compound & space group & system & functional & remark & result & observed \\
\hline
CoNi & R-3m & - & PBEsol+DMFT & - & Sommerfeld coefficient γ 31.46 mJ/(mol K²) & - \\
beta-MoB & No. 63 & - & PBEsol+DMFT & - & Sommerfeld coefficient γ 2.314 mJ/(mol K²) & MoB (phase not stated): Sommerfeld coefficient = 2.32 mJ/(mol K²) \\
Y$_2$Rh$_2$ZnAl & No. 72 & - & r²SCAN & - & distance to the convex hull 70 meV/atom; cohesive energy 4.82 eV atom⁻¹; DOS at E$_F$ 0.60 per eV per atom; bare Sommerfeld coefficient 8.46 mJ/(mol K²); ρ$_{calc}$ 6.84 g/cm³ & - \\
TaNb4Rh5 & P4/mmm & - & r²SCAN & - & distance to the convex hull 17 meV/atom; cohesive energy 6.55 eV atom⁻¹; DOS at E$_F$ 0.78 per eV per atom; bare Sommerfeld coefficient 18.4 mJ/(mol K²); ρ$_{calc}$ 11.34 g/cm³; formation energy with SOC -0.463 eV atom⁻¹ & - \\
GdFe$_2$B$_2$ & No. 139 & (101)-oriented surface, 10.0 Å film & PBEsol+DMFT & - & Sommerfeld coefficient γ 19.030 mJ/(mol K²) & - \\
DyNi2Ge2 & I4/mmm & - & PBEsol+DMFT & - & Sommerfeld coefficient γ 8.480 mJ/(mol K²) & - \\
TlNi2S2 & I4/mmm & - & r²SCAN+DMFT at 600 K with a fixed double counting & - & relative DMFT spectral weight of the magnetic ions at the poorer gap edge (taken as 0 for no gap or a gap set by a wide band) 0.00 %; electronic heat capacity coefficient by DMFT 18.75 mJ/(mol K²) & Sommerfeld coefficient = 30.55 mJ/(mol K²) (below 6 K, from the heat capacity, on a single crystal) \\
Y$_2$CuGe$_4$O$_{12}$ & No. 2 & - & r²SCAN & - & heat capacity at constant volume (50 K) 57 J/(mol K); heat capacity at constant volume (100 K) 152 J/(mol K); heat capacity at constant volume (200 K) 277 J/(mol K); heat capacity at constant volume (298 K) 348 J/(mol K); heat capacity at constant volume (600 K) 431 J/(mol K); heat capacity at constant volume (1000 K) 458 J/(mol K) & - \\
ZnCr2ZrSe6 & Pmc21 & - & PET-OMat, harmonic, on a structure that the potential relaxed and DFT didn't & - & first phononic band gap edge ratio from a machine-learned interatomic potential (upper/lower, 1 when there is no gap) 1; ZPE (MLIP) 29.4 meV/atom; MLIP vibrational entropy S$_{vib}$ at 298 K 349 J/(mol K) & - \\
Ti$_3$V$_3$C$_5$N & No. 123 & - & PBEsol+DMFT & - & Sommerfeld coefficient γ 16.87 mJ/(mol K²) & - \\
InP & - & - & r²SCAN & - & average linear thermal expansion coefficient at 300 K 4.734 ppm/K; macroscopic Grüneisen parameter at 300 K 0.667; isobaric heat capacity at 300 K 45.24 J/(mol K); entropy at 298.15 K 63.20 J/(mol K) & linear thermal expansion coefficient = 4.5 10⁻⁶/K (zincblende, 298 K), Grüneisen parameter = 0.6 (high-temperature value, thermal expansion), heat capacity = 45.2 J/(mol K) (zincblende, 300 K, labelled c_v), standard entropy = 59.8 J/(mol K) (298.15 K, evaluated compilation) \\
VCrNi$_6$ & No. 25 & - & r²SCAN & - & distance to the convex hull 24 meV/atom; cohesive energy 4.60 eV atom⁻¹; DOS at E$_F$ 0.87 per eV per atom; bare Sommerfeld coefficient 16.40 mJ/(mol K²); ρ$_{calc}$ 8.68 g/cm³ & - \\
Pd$_7$Au$_5$ & No. 12 & - & r²SCAN & - & distance to the convex hull 36 meV/atom; cohesive energy 3.87 eV atom⁻¹; DOS at E$_F$ 1.00 per eV per atom; bare Sommerfeld coefficient 28.4 mJ/(mol K²); ρ$_{calc}$ 14.95 g/cm³; formation energy with SOC -0.067 eV atom⁻¹ & - \\
ordered BaSe$_{0.2}$S$_{0.8}$ & No. 71 & - & r²SCAN+rVV10 & - & heat capacity at constant volume (50 K) 21.2 J/(mol K); heat capacity at constant volume (100 K) 37.6 J/(mol K); heat capacity at constant volume (200 K) 46.2 J/(mol K); heat capacity at constant volume (298 K) 48.2 J/(mol K); heat capacity at constant volume (600 K) 49.4 J/(mol K); heat capacity at constant volume (1000 K) 49.8 J/(mol K) & - \\
ordered V$_3$Ga$_{0.75}$Al$_{0.25}$ & No. 47 & - & r²SCAN & - & distance to the convex hull 49 meV/atom; cohesive energy 4.49 eV atom⁻¹; DOS at E$_F$ 0.71 per eV per atom; bare Sommerfeld coefficient 6.72 mJ/(mol K²); ρ$_{calc}$ 6.34 g/cm³ & - \\
PdNi2Sn4 & C2/m & (001) surface, 5.1 Å film & PBEsol+DMFT & - & Sommerfeld coefficient γ 12.817 mJ/(mol K²) & - \\
SrCuScTe$_2$Se & No. 63 & - & r²SCAN+rVV10 & - & heat capacity at constant volume (50 K) 64.8 J/(mol K); heat capacity at constant volume (100 K) 114.0 J/(mol K); heat capacity at constant volume (200 K) 139.2 J/(mol K); heat capacity at constant volume (298 K) 144.6 J/(mol K); heat capacity at constant volume (600 K) 148.2 J/(mol K); heat capacity at constant volume (1000 K) 149.4 J/(mol K) & - \\
TmIrSn & No. 189 & - & r²SCAN & 4f levels left out & distance to the convex hull 0.0 meV/atom; DOS at E$_F$ 0.59 per eV per atom; bare Sommerfeld coefficient 4.14 mJ/(mol K²); ρ$_{calc}$ 13.01 g/cm³; formation energy with SOC -0.948 eV atom⁻¹ & - \\
YMg$_{11}$ & No. 141 & - & r²SCAN & - & distance to the convex hull 52 meV/atom; cohesive energy 1.89 eV atom⁻¹; DOS at E$_F$ 0.36 per eV per atom; bare Sommerfeld coefficient 10.2 mJ/(mol K²); ρ$_{calc}$ 2.07 g/cm³ & - \\
Y5AuGa2 & I4/mcm & - & r²SCAN & - & distance to the convex hull 36 meV/atom; cohesive energy 4.35 eV atom⁻¹; DOS at E$_F$ 0.68 per eV per atom; bare Sommerfeld coefficient 12.80 mJ/(mol K²); ρ$_{calc}$ 6.29 g/cm³; formation energy with SOC -0.651 eV atom⁻¹ & - \\
Ca$_2$SF$_2$ & No. 164 & - & r²SCAN & - & phonon contribution to the entropy (T = 50 K) 5.0 J/(mol K); phonon contribution to the entropy (T = 100 K) 28.5 J/(mol K); phonon contribution to the entropy (T = 200 K) 83.5 J/(mol K); phonon contribution to the entropy (T = 298 K) 126.0 J/(mol K); phonon contribution to the entropy (T = 600 K) 208.5 J/(mol K); phonon contribution to the entropy (T = 1000 K) 271.0 J/(mol K) & - \\
ScCu$_4$Si$_2$ & No. 136 & - & r²SCAN & - & distance to the convex hull 13 meV/atom; cohesive energy 4.50 eV atom⁻¹; DOS at E$_F$ 0.35 per eV per atom; bare Sommerfeld coefficient 5.74 mJ/(mol K²); ρ$_{calc}$ 6.23 g/cm³ & - \\
BaCoPtP$_2$ & No. 119 & on the lattice of BaCoNiP2 & PBEsol+DMFT & - & Sommerfeld coefficient γ 16.835 mJ/(mol K²) & - \\
RuRh$_3$ & No. 47 & - & PET-OMAD-S (machine-learned potential) & - & wavenumber of the lowest-lying optical phonon at the Brillouin zone centre (negative if imaginary) 155.8 cm-1; average linear thermal expansion coefficient at 300 K 7.962 ppm/K; macroscopic Grüneisen parameter at 300 K 2.381; isobaric heat capacity at 300 K 95.16 J/(mol K); entropy at 298.15 K 118.76 J/(mol K) & - \\